Formula & Space group & System & Method & Mean electron effective mass [m_e] & measured \\
\hline
rhombohedral sodium azide & R-3m & - & mBJ & 2.01 & - \\
BaLaFeO4 & I4mm & - & DFT-r2SCAN & 24.45 & - \\
tetragonal PbBi$_{2}$OS$_{3}$ & P4/nmm & - & r2SCAN+rVV10 & 0.30 & - \\
T2-MgAl$_{2}$C$_{2}$ & - & uniaxial [11-20] strain of +2%, laterally clamped & PBEsol+D3(BJ) & 0.36 & - \\
trigonal BaMg$_{2}$Bi$_{2}$ & P-3m1 & - & DFT (LDA) & 0.05 & - \\
tetragonal Sc$_{2}$O$_{2}$ICl & P4mm & - & r2SCAN+D4 & 3.54 & - \\
rhombohedral Ca$_{2}$PBr & R-3m & - & DFT-PBEsol & 0.44 & - \\
CuAu-ordered InGaP$_{2}$ & P-4m2 & -1% (001) biaxial strain & DFT-PBE & 0.09 & InGaP2 (alloy, F-43m): electron mass 0.092 m_e (film, optically detected cyclotron resonance) \\